DFT results

## GaIn6P7 (R3m)
GGA-PBE results
theoretical smallest direct gap: 0.645 eV

## Cs2NaMnCl6 (P42/mnm, tetragonal)
GGA-PBE results
density: 3.14 g/cm^3
ΔE vs. competing phases: 16 meV/atom
atomisation energy per atom: 3.13 eV/atom

## Sr2GaNbO6 (C2/m, monoclinic)
r²SCAN+rVV10 results
volume: 12.2 Å³/atom

## TlCdI3 (thallium cadmium triiodide) (Cc, monoclinic)
HSE06 under pressure (with r²SCAN's cells and pressures) results
volume deformation potential a_V of the HSE06 gap: 4.00 eV
derivative of the minimum direct HSE06 bandgap with respect to ln V: 4.00 eV

## BaCaGe (P4/nmm), temperature: 300, doping: 20
scattering in proportion to the density of states in r²SCAN with spin-orbit coupling results
Seebeck coefficient at room temperature and an electron concentration of 10²⁰ cm⁻³ with a scattering rate proportional to the density of states: 3 uV/K
thermopower at p = 10²⁰ cm⁻³ and T = 300 K with a scattering rate proportional to the density of states: 37 uV/K

## Sc16O21 (P-1)
r²SCAN results
ΔE vs. competing phases: 39 meV/atom

## Heusler LiAg2Sn (Fm-3m)
r²SCAN results
density: 7.82 g/cm^3
ΔE vs. competing phases: 9 meV/atom
atomisation energy per atom: 2.84 eV/atom
N(E_F): 0.23 per eV per atom

## D022 tantalum trialuminide (I4/mmm, tetragonal), at 9 GPa
GGA-PBE results
DOS near E_F (about ±0.2 eV): 0.146 states/eV per atom

## Mn3SnH (Pm-3m)
r²SCAN results
formation energy per atom: -0.10 eV/atom

## NbTl3Po4 (I-43m, cubic)
HSE results
theoretical bandgap: 1.46 eV

## Ni12Sn3Te2 (Cmmm, orthorhombic)
r²SCAN results
density: 9.25 g/cm^3
ΔE vs. competing phases: 26 meV/atom
atomisation energy per atom: 4.26 eV/atom
N(E_F): 0.37 per eV per atom

## body-centered cubic molybdenum, +1% uniaxial strain parallel to [111]
revPBE results
volume: 16.0 Å³/atom
lab value: unstrained Mo (Im-3m): volume 15.59 Å³/atom (diffraction)

## MoO3·H2O (Cm, monoclinic)
r²SCAN+D4 results
net spin moment: 0.00 μB/atom

## GaAl3Se4 (I-42m, tetragonal)
HSE results
theoretical bandgap: 0.00 eV

## Sr2BN2Br (R-3m, rhombohedral)
HSE results
theoretical direct gap E_g^dir: 4.08 eV

## MgCdSe2 (R-3m, rhombohedral)
HSE results
theoretical bandgap: 1.50 eV

## Re2O5(SO4)2 (Pbcm)
r²SCAN results
optical permittivity ε_opt: 3.57

## TiRh2Be (Fm-3m, cubic)
r²SCAN results
ΔE vs. competing phases: -80 meV/atom
N(E_F): 0.08 per eV per atom

## MgMn3Te4 (Fdd2)
r²SCAN+rVV10 results
net spin moment: 0.00 μB/atom

## Hg2TeI2 (Cc)
HSE results
theoretical direct gap E_g^dir: 2.31 eV
density: 6.24 g/cm^3
ΔE vs. competing phases: 12 meV/atom

## ZnBe3Se4 (I-42m, tetragonal)
HSE results
theoretical direct gap E_g^dir: 3.53 eV
density: 4.60 g/cm^3
ΔE vs. competing phases: 19 meV/atom

## CsFeO2 (I-42d, tetragonal), transition: Néel
r²SCAN+U+rVV10 fit to orders results
Weiss temperature θ from a fit to spin-configuration energies: -1479 K
spin-wave bandwidth (total-energy mapping method): 141 meV
magnon velocity from energy mapping: 44.9 km/s

## KScO2 (R-3m, rhombohedral)
HSE results
theoretical direct gap E_g^dir: 5.89 eV

## fluorite-type AuIn2, ε_biax = -3% in the (001) plane, all other strains zero
CHGNet 0.3.0 (machine-learned potential) results
energy difference ΔE with respect to the unstrained lattice: 13.87 meV/atom
⟨σ_∥⟩ (tension positive): -3.349 GPa

## Rb2Na (P-3m1, trigonal)
TPSS results
remark: doubtful: it includes the strain energy of another functional's geometry
enthalpy of mixing ΔH_mix with respect to pure Im-3m rubidium and Im-3m sodium: 30.87 meV/atom

## CdClF (P213, cubic)
r²SCAN results
formation energy per atom: -1.91 eV/atom

## MgHgSe2 (I-42d)
r²SCAN results
density: 5.71 g/cm^3
ΔE vs. competing phases: 17 meV/atom
atomisation energy per atom: 2.66 eV/atom

## NaMn3Te4 (R-3m, rhombohedral)
r²SCAN results
density: 5.60 g/cm^3
atomisation energy per atom: 3.12 eV/atom
N(E_F): 0.361 per eV per atom

## cubic barium bismuthate (Fm-3m, cubic)
r²SCAN+rVV10 results
formation energy per atom: -2.05 eV/atom

## La2SiAs3 (Ibam)
r²SCAN results
volume: 24.8 Å³/atom

## MgV4O5 (P3m1), transition: Néel
r²SCAN linear response results
Curie-Weiss temperature from linear response: -1733 K

## CdNi2O3 (P-3m1, trigonal), start: r²SCAN
spin-polarised G0W0 from r²SCAN (with PBE+U's spin-orbit coupling added) results
fundamental gap from one-shot GW on top of r2SCAN with SOC included: 1.98 eV
conduction band edge spin splitting (r2SCAN+G0W0 with SOC): 0.00 eV
position of the lowest empty d state relative to the CBM from r²SCAN-based G₀W₀ with spin-orbit coupling: 1.33 eV